Calculated properties

r2SCAN meta-GGA run on Co2B (dicobalt boride) [I4/mcm] finished: mean on site force constant (Co) = 216 N/m, mean on site force constant (B) = 148 N/m
r2SCAN meta-GGA run on BaSrZrSnO6 [F-43m] finished: formation energy = -3.03 eV/atom
r2SCAN meta-GGA run on Tc3Rh [P63/mmc] finished: formation energy = -0.18 eV/atom
optB88-vdW run on ZrSnPt3Se10 [P3m1], Bi substituting for Se (site 7 of 10), 1 in 30 finished: density of states within about 0.4 eV of the Fermi level = 0.210 states/eV per atom
r2SCAN+U+rVV10 run on FeCr2O8(NO2) [C2/m] finished: formation energy = -1.20 eV/atom
HSE06 hybrid DFT run on Li2CdSiTe4 [I-4] finished: theoretical band gap = 2.44 eV
HSEsol run on Sc2O2Se [P-3m1], in the Tm2O2Se lattice finished: theoretical band gap = 1.78 eV
optB88-vdW run on CaPdAuAg [I-4m2], (100) surface plane, film thickness 4.2 Å (remark: doubtful: it includes the strain energy of another functional's geometry) finished: surface energy = 1.07 J/m2
r2SCAN+D4 run on AlTe3 [P-3m1], (0001) surface plane finished: surface energy = 0.10 J/m2
DFT-LDA run on InGa5As6 [P3m1], in the InGa5P6 lattice finished: theoretical smallest direct gap = 0.336 eV
r2SCAN+D4 run on Ba2Zn2OSe2F2 [I4/mmm] finished: lowest optical phonon at the zone centre (negative if imaginary) = 38.39 cm⁻¹, mean electronic relative permittivity = 4.834, long-wavelength refractive index (mean over directions) = 2.199, birefringence (extraordinary less ordinary index) = -0.218
r2SCAN + spin-orbit coupling run on YZnF5 [C2/c], p-type transport finished: Seebeck coefficient at 600 K (doping 1e+18 per cm³) = 738 μV/K, Seebeck coefficient at 600 K (doping 1e+19 per cm³) = 540 μV/K, Seebeck coefficient at 600 K (doping 1e+20 per cm³) = 342 μV/K, Seebeck coefficient at 600 K (doping 1e+21 per cm³) = 144 μV/K
r2SCAN+rVV10 with HSE06 band edges run on Rb2Mg5As4 [Cmcm], oxygen replacing arsenic, at (0, 0.27, 0.1), Wyckoff 8f, defect E_form minimized over allowed chemical potentials finished: formation energy with Fermi level in mid gap = 2.31 eV
r2SCAN+U+rVV10 run on orthorhombic lanthanum ferrite finished: net magnetic moment = 0.00 μB/atom; vs measured: saturation moment per atom = 0.0088 μB (orthorhombic perovskite, single crystal, in a saturating field, weak ferromagnetic moment of canted antiferromagnet, bulk)
rMS-RPBEl run on MgSc4In3 [Pmma], tantalum replacing scandium (site 2 of 2), 1-in-16 replacement (remark: doubtful: it includes the strain energy of another functional's geometry) finished: substitution energy = 1.86 eV
HSE06 + spin-orbit coupling run on CaMgGe [P-62m], p-type transport finished: highest power factor over relaxation time (300 K) = 4.8 ×10¹⁰ W/(m K² s), highest power factor over relaxation time (600 K) = 18 ×10¹⁰ W/(m K² s), highest power factor over relaxation time (900 K) = 38 ×10¹⁰ W/(m K² s)
vdW-DF3-opt2 run on D022 TaPd3 finished: formation energy = -0.51 eV/atom; vs measured: formation enthalpy = -144.4 kJ/mol (direct synthesis calorimetry at 1473 K)
r2SCAN meta-GGA run on BaSrMgTeO6 [F-43m] (remark: signs depend on the cell's orientation) finished: piezoelectric stress coefficient (e14) = -0.30 C/m²
r2SCAN meta-GGA run on WCo7 [P-6m2], neutral vacant cobalt site, 3k site at (0.83, 0.17, 0.5), Co-rich conditions finished: unrelaxed formation energy = 1.94 eV, change of net moment = 0.2 μB
r2SCAN with HSE06 band edges run on PbAs2O6 [P-31m], Tl on Pb's site finished: zero phonon line (electron capture at charge 0) = 2.42 eV, relaxation energy (electron capture at charge 0) = 0.68 eV, mean phonon energy (electron capture at charge 0) = 66 meV, lower bound on the Huang Rhys factor (electron capture at charge 0) = 10.3, classical barrier to nonradiative capture (electron capture at charge 0) = 1.11 eV, emission peak if radiative (electron capture at charge 0) = 1.74 eV
r2SCAN meta-GGA run on Tl2CuPu3O12 [C2/m] finished: sizes of spin moments (with spin-orbit coupling, Cu) = 0.54 μB
DFT-LDA run on In2GaAlSe4 [C2] (remark: doubtful) finished: mean electron effective mass = 0.29 m_e
r2SCAN+rVV10 with HSE06 band edges run on cubic CdTe(110)/cubic SrN2O6(110) heterointerface finished: valence offset (film less substrate) = 3.77 eV, conduction offset (film less substrate) = -0.72 eV
r2SCAN meta-GGA run on ReOs3B4 [P-6m2] finished: formation energy = -0.29 eV/atom
an optimally tuned hybrid with spin-orbit coupling run on Ag2In2GeSe6 [Cc], cell and ions relaxed in r2SCAN+rVV10 finished: theoretical least direct gap = 1.68 eV; vs measured: band gap = 1.62 eV (100 K, optical absorption edge)
r2SCAN meta-GGA run on ScZr6In [P4/mmm], (101) surface plane, a half-occupied layer of ZrIn termination above 2 Zr finished: work function = 3.63 eV
r2SCAN meta-GGA run on Y3GaInN5 [Imm2] finished: hole mass (harmonic mean over directions) = 0.479 m_e
DFT (PBEsol) run on Y2Fe4Si3Ge [Amm2], (001) in-plane biaxial strain of -1.2% (remark: without LO-TO splitting) finished: highest zone-center phonon frequency = 438 cm-1
r2SCAN meta-GGA run on alpha-Cd3P2 [P42/nmc] finished: volume = 23.8 Å³/atom; vs measured: Cd3P2 (Pn-3m): volume = 22.25 Å³/atom (diffraction)
r2SCAN meta-GGA run on WY glass (atomic ratio W:Y = 53:47) (remark: a learned potential made the glass; the alloy has partly unmixed; this method failed its lab check) finished: total thermal conductivity at 300 K = 4.11 W/(m K), electronic thermal conductivity at 300 K = 3.69 W/(m K), vibrational thermal conductivity at 300 K = 0.41 W/(m K)
r2SCAN+D3(BJ)-ATM run on VReS3Te [P3m1], in the MoReS3Te lattice finished: density of states within about 0.2 eV of the Fermi level = 0.519 states/eV per atom, spin polarisation near the Fermi level = -34.23 %, largest spin moment on one atom = 0.852 μB
r2SCAN+U run on FrNiAlF6 [Imma], at 300 K finished: cubic forces at classical thermal displacements percent of harmonic = 19, four phonon percent of heat carrying phonons scattering = 14, tunnelling percent of conductivity = 17